rev-vdW-DF2 gives Lu2(NO2)Cl5 (Cm) a volume per atom of 25.0 Å^3/atom.
r2SCAN predicts that monoclinic LiSbSi2O6 (C2/c, no. 15) has a volume per atom of 12.7 Å^3/atom.
r2SCAN+rVV10 predicts that Heusler Ru2NbGa (Fm-3m, no. 225) has a volume per atom of 14.5 Å^3/atom.
r2SCAN predicts that AlB2-type vanadium diboride (P6/mmm, no. 191) has a volume per atom of 7.8 Å^3/atom. As measured, it has a volume of 7.93 Å³/atom (295 K, diffraction).
r2SCAN predicts that cubic Ti3InN (Pm-3m, no. 221) has a volume per atom of 14.7 Å^3/atom.
PET-OMAD-S (machine-learned potential) predicts that trigonal NbVSi (P3m1, no. 156) has a volume per atom of 15.6 Å^3/atom.
r2SCAN gives cubic TiMo (Pm-3m, no. 221) a volume per atom of 15.7 Å^3/atom.
PET-OMat-S (machine-learned potential) gives tetragonal TiMo3 (P4/mmm, no. 123) a volume per atom of 15.7 Å^3/atom.
r2SCAN gives cubic Cu7Al16 (Fm-3m, no. 225) a volume per atom of 16.2 Å^3/atom.
r2SCAN+rVV10 predicts that Hg2O (P21/c) has a volume per atom of 19.0 Å^3/atom.
PET-OMat-S (machine-learned potential) gives AuCu3-type YIn3 (Pm-3m, no. 221) (+0.5% biaxial strain in the (001) plane) a volume per atom of 25.4 Å^3/atom. As measured, unstrained YIn3 (Pm-3m) has a volume of 24.33 Å³/atom (diffraction).
r2SCAN predicts that CsScO2 (Pna21) has a volume per atom of 21.0 Å^3/atom.
r2SCAN+rVV10 predicts that AgTcCl6 (P-1) has a volume per atom of 22.4 Å^3/atom.
r2SCAN gives hexagonal YbCuAl (P-62m, no. 189) a volume per atom of 18.7 Å^3/atom.
r2SCAN predicts that rhombohedral strontium fluorotitanate (SrTiF6) (R-3, no. 148) has a volume per atom of 12.7 Å^3/atom.
r2SCAN predicts that Cs3SbTe4 (P-421c) has a volume per atom of 49.9 Å^3/atom.
PET-OMAD-S (machine-learned potential) predicts that YPd2Si2 (I4/mmm) has a volume per atom of 16.6 Å^3/atom.
r2SCAN+U gives monoclinic Cs2NiO2(O2) (C2/m, no. 12) a volume per atom of 29.4 Å^3/atom.
r2SCAN predicts that orthorhombic LiTlHfTe3 (Cmcm, no. 63) has a volume per atom of 29.6 Å^3/atom.
PBE+D3(BJ) predicts that 2H-tin(IV) sulfide (at 0.5 GPa) has a volume per atom of 22.1 Å^3/atom.
r2SCAN gives orthorhombic Cs2MnS2 (Ibam, no. 72) a volume per atom of 32.9 Å^3/atom. Measurements on Cs2MnS2 (Ibam) find a volume of 33.54 Å³/atom (diffraction).
PBE+D3(BJ) gives Mo3ReS8 (P-6m2) a volume per atom of 17.1 Å^3/atom.
r2SCAN+rVV10 predicts that orthorhombic Cs2BiCl3F2 (Cmcm, no. 63) has a volume per atom of 27.9 Å^3/atom.
MACE-MPA-0 (machine-learned potential) gives rhombohedral germanium monotelluride (at 3 GPa) (remark: doubtful) a volume per atom of 25.7 Å^3/atom. In experiments on GeTe (Fm-3m) at ambient pressure, the volume is 27.27 Å³/atom (diffraction).
PBE predicts that Zr3Al (Pm-3m) (at 2 GPa) has a volume per atom of 20.6 Å^3/atom. Experimentally, Zr3Al (Pm-3m) at ambient pressure has a volume of 21.18 Å³/atom (diffraction).
PBEsol predicts that ilmenite-type magnesium metagermanate (R-3, no. 148) has a volume per atom of 9.8 Å^3/atom. As measured, MgGeO3 (R-3) has a volume of 9.67 Å³/atom (diffraction).
r2SCAN gives orthorhombic YNiSi (Pnma, no. 62) a volume per atom of 17.0 Å^3/atom.
PBEsol gives chalcopyrite copper aluminum telluride a volume per atom of 26.9 Å^3/atom.
r2SCAN+U predicts that pyrochlore Tl2Mn2O7 has a volume per atom of 11.1 Å^3/atom.
r2SCAN gives tetragonal YRu4Sn6 (I-42m, no. 121) a volume per atom of 21.0 Å^3/atom.
MACE-MPA-0 (machine-learned potential) gives cubic Mo3Ni (Pm-3m, no. 221) a volume per atom of 14.4 Å^3/atom.
TPSS gives B2 YMg (Pm-3m, no. 221) a volume per atom of 27.2 Å^3/atom. In the lab, YMg (Pm-3m) shows a volume of 27.65 Å³/atom (diffraction).